First-principles data

Calculations on NiW4Zr9 (P6_3/mmc, #194) with DFT-r2SCAN yield a D(E_F) of 0.86 per eV per atom.
With DFT-r2SCAN, we obtain for belovite-type FGdNaO12P3Sr3 (at T = 600 K) an a-axis lattice thermal conductivity of 0.96 W m-1 K-1, a κ_L,b of 0.96 W m-1 K-1 and a κ_ph ∥ c of 1.0 W m-1 K-1.
With DFT-r2SCAN, we obtain for Hf2NiPt5 (Pbam, #55) a ratio of absorption cross-section to particle volume for a small sphere suspended in water at wavelengths of 400 to 700 nm of 7.1 μm²/μm³ and a ratio of absorption cross-section to particle volume for a small sphere suspended in water at wavelengths of 700 to 1350 nm of 1.4 μm²/μm³.
With r2SCAN+rVV10, we obtain for C11H16O8 (P2_1, #4) an energy above hull (E_hull) of 243 meV/atom, an atomization energy per atom of 4.63 eV/atom and a density of 1.61 g/cm^3.
Calculations on Ca2Ni2Ge (C2/c) with SevenNet-l3i5 (machine-learned potential) yield an incompressibility of 65 GPa.
With DFT-r2SCAN, we obtain for Mg4S3Te (Cm, #8) (remark: doubtful) a hole effective mass m_h* harmonically averaged over directions of 0.636 m₀.
Calculations on CGdOs2P (Cmcm, #63) with DFT-r2SCAN yield an elastic stiffness constant C11 of 292 GPa, an elastic stiffness constant C12 of 165 GPa, an elastic stiffness constant C13 of 153 GPa, an elastic stiffness constant C22 of 433 GPa, an elastic stiffness constant C23 of 153 GPa and an elastic stiffness constant C33 of 394 GPa.
With DFT-r2SCAN, we obtain for Ag2CaMg4 (P4_2/mnm, #136) an electric field gradient (EFG) V_zz at calcium nuclei of 0.61 ×10²¹ V/m², an EFG asymmetry parameter η at the Ca site of 0.22, a Ca quadrupolar coupling constant C_Q (absolute value) of 0.597 MHz, a Ca NQR frequency ν_NQR (highest line) of 0.127 MHz, an electric field gradient (EFG) V_zz at magnesium nuclei of 0.99 ×10²¹ V/m² and an EFG asymmetry parameter η at the Mg site of 0.23.
Calculations on Ir2PtZn6 (P6/mmm) with DFT-r2SCAN yield an absorptive part of the interband relative permittivity at 3 eV of 6.9 and an absorptive part of the interband relative permittivity at 5 eV of 12.
With r2SCAN+rVV10, we obtain for RbPaAs2 (R-3m) an occupied As 4s band center relative to the valence band maximum of -9.13 eV, a per-atom electron population of the occupied As(4p) states of 3.7 and an occupied As 4p band center relative to the valence band maximum of -1.19 eV.
With r2SCAN with HSE06 band edges, we obtain for a vacancy on the Bi sublattice in Ag3BiO3 (I4_1, #80) (8b site (0.1, 0.78, 0.63), in equilibrium with the compound's decomposition products) a formation energy at the VBM for charge state +1 of 1.48 eV, a formation energy at the VBM for charge state -1 of 2.86 eV and a formation energy at the VBM for charge state -3 of 5.69 eV.
Calculations on Ge2NNi2Sr2 (C2/m, #12) with DFT-r2SCAN yield an elastic stiffness constant C44 of 29.0 GPa, an elastic stiffness constant C55 of 30.1 GPa, an elastic stiffness constant C66 of 35.1 GPa, an elastic stiffness constant C15 of -11.2 GPa, an elastic stiffness constant C25 of 11.3 GPa and an elastic stiffness constant C35 of -10.3 GPa.
With DFT-PBEsol, we obtain for HgPb2S5Sn2 (R-3m, #166) a softest optical mode frequency at q = 0 (negative if unstable) of 35.05 cm^-1.
With r2SCAN with HSE06 band edges, we obtain for S-site P in wurtzite zinc sulfide a number of unpaired electrons in the +2 charge state of 1, a number of unpaired electrons in the +1 charge state of 0.00, a number of unpaired electrons in the 0 charge state of 1 and a number of unpaired electrons in the -1 charge state of 0.00.
Calculations on ZnO2 (I41/amd) with DFT-HSE06 yield a calculated E_g of 0.0 eV. Experiment gives ZnO2 (Pa-3) a band gap of 4.6 eV (nanostructure, optical absorption).
Calculations on CoF6SrZn (P-31c, #163) with r2SCAN+U yield an E_form of -3.1 eV/atom.
Calculations on TlErTe2 (R-3m) with r2SCAN+rVV10 (remark: without LO-TO splitting) yield a highest Γ-point phonon frequency of 143 cm^-1.
With DFT-r2SCAN, we obtain for HZO (Pmn2_1, #31) a static dielectric constant κ of 27. When Hf0.5Zr0.5O2 (alloy, mixed orthorhombic/tetragonal) is measured, the static permittivity is 61 (298 K, 10 nm ALD film, oxygen-deficient (0.1 s ozone dose), 1 kHz, zero bias, small-signal capacitance).
With r2SCAN+U+rVV10, we obtain for Cr(NH3)2HP2O7·3H2O (P-1, #2) a total magnetic moment per atom of 0.0 μB/atom.
With r2SCAN+SOC, we obtain for C14H14MnN4O4 (Iba2, #45) a magnetocrystalline anisotropy energy per unit volume of 0.023 MJ/m³ and an E_MCA of 0.049 meV per magnetic atom.
With r2SCAN+rVV10, we obtain for F-43m BeTe(110) on Fm-3m Na2O(110), fit 2 an ideal work of separation of 1.47 J/m², a shortest interfacial contact distance of 1.45 angstrom and an interface dipole potential of 3.06 eV.
Calculations on OSeZn2 (I-42d, #122) (at T = 300 K) with DFT-r2SCAN yield a lattice component of thermal conductivity (κ_l) of 11 W m-1 K-1, a phonon thermal conductivity of the isotopically pure crystal of 12 W m-1 K-1, a lattice thermal conductivity at a grain size of 100 nm of 5.7 W m-1 K-1, a lattice contribution to the thermal diffusivity of 5.0 mm²/s, a ρc_v of 2.24 MJ/(m³ K) and a specific-heat-weighted anharmonic phonon linewidth in percent of frequency of 1.0.
Calculations on O4Y2 (C2/m, #12) with DFT-r2SCAN yield an electron Fröhlich coupling constant of 3.14, an electron polaron binding energy E_p of 220 meV, an electron polaron effective mass of 3.1 m₀ and a mean longitudinal optical phonon energy of 67 meV.
With DFT-r2SCAN, we obtain for Mg2ZrTi (P4mm) a modulus of hydrostatic compression of 62.1 GPa.
With r2SCANh, we obtain for ScSbS2 (P1) a calculated smallest direct gap of 1.830 eV.
With r2SCAN+SOC, we obtain for Ga3PTe3 (Cm) (remark: The undoped crystal's own electrons and holes change the coefficient by 10 μV/K or more up to 10¹⁹ per cm³ at 300 K, up to 10²⁰ at 600 K and up to 10²⁰ at 900 K, and the second set's often at heavier doping and lower temperature too. Those values, of which some even have their sign reversed, hang on the gap, and on giving electrons and holes the same relaxation time. r2SCAN usually makes a gap too narrow. HSE06 gives these bands a gap of 0.38 eV) an intrinsic Seebeck coefficient at 300 K of -58 μV/K, an intrinsic Seebeck coefficient at 600 K of -82 μV/K and an intrinsic Seebeck coefficient at 900 K of -88 μV/K.
Calculations on Cl4CrV (C2/c, #15) with r2SCAN+U yield a total magnetic moment per atom of 0.0 μB/atom.
With DFT-HSE06, we obtain for BaEu2O8V2 (R-3m, #166) a calculated direct band gap of 1.88 eV.
With r2SCAN with HSE06 band edges, we obtain for interstitial C in gallium arsenide a number of unpaired electrons in the +1 charge state of 1, a number of unpaired electrons in the 0 charge state of 2 and a number of unpaired electrons in the -1 charge state of 1.
Calculations on CuS2Y (P2_12_12_1, #19) with DFT-r2SCAN yield a Raman shift of the strongest line of 281 cm^-1, an area % of the strongest Raman peak of 17, a Raman scattering efficiency S of the strongest mode of 860 ×10⁻⁹ per cm per sr, a Raman scattering efficiency dS/dΩ summed over all modes of 5100 ×10⁻⁹ per cm per sr and a directionally averaged high-frequency permittivity of 7.80.
Calculations on Cu3Ga3P8S4Si5 (I-4, #82) with DFT-HSE06 yield a calculated E_g of 2.0 eV.
With DFT-r2SCAN, we obtain for AlInZn2 (R-3m, #166) an unscreened Drude plasma frequency ħω_p of 9.41 eV, a minimum unscreened ħω_p over polarizations of 6.83 eV, a lowest plasmon excitation energy of 12.43 eV, a Q_LSP (−ε′/ε″) at 633 nm of 0.63, a fraction of incident sunlight absorbed by an opaque specimen of 16 % and a luminous transmittance of a 10 nm thick film of 8 %.